Simulation summary

compound, space group, case, functional, result, experimental value
Ir3B2, "Imma, no. 74", "(013)-oriented surface, terminated by a half layer of Ir, with B beneath", r2SCAN, specific surface energy 2.4 J/m², -
baddeleyite-type NbNO, -, +1.5% isotropic strain within the (010) plane, OFR2, mean atomic volume 11 A^3/atom, unstrained NbNO (P21/c): volume 10.65 Å³/atom (diffraction)